Formula & Space group & System & Method & Result & experimental value \\
\hline
Mn3Cr2Se6 & C2/m & - & r²SCAN & theoretical band gap 0.28 eV & - \\
RbLaTiO4 & P4/nmm & - & a learned potential, harmonic, on a structure that the potential relaxed and DFT didn't & lowest optical phonon at Γ (negative if imaginary) by a learned potential 58 cm⁻¹; highest phonon at Γ without the LO shift by a learned potential 880 cm⁻¹; lowest phonon among the waves that double the cell (negative if imaginary) by a learned potential -15 cm⁻¹; most imaginary phonon (negative, or 0 if there is none) by a learned potential -15 cm⁻¹; top of the phonon spectrum by a learned potential 885 cm⁻¹ & - \\
Nd$_{14}$Ti$_{15}$O$_{39}$S$_{12}$ & Cmm2 & - & r²SCAN & static dielectric constant 65.6 & - \\
magnesia (MgO) & - & (111) biaxial strain, ε = -1.2% & rigid-ion Morse (force field) & volume 9.4 Å³/atom & unstrained MgO (Fm-3m): volume 9.34 Å³/atom (diffraction) \\